{"compound": "orthorhombic Ir₆Sc₃Si₅", "space_group": "Pmmn, No. 59", "method": "r²SCAN", "V/N [Å³/atom]": 15.1}
{"compound": "BeZn4SSe4", "space_group": "R3m", "method": "r²SCAN+rVV10", "V/N [Å³/atom]": 20.7}
{"compound": "orthorhombic IrGe", "space_group": "Pnma, No. 62", "method": "r²SCAN", "V/N [Å³/atom]": 15.6, "experimental value": "volume 15.37 Å³/atom (diffraction)"}
{"compound": "In2TeS5", "space_group": "P-1", "method": "HSE06+D3", "V/N [Å³/atom]": 23.3}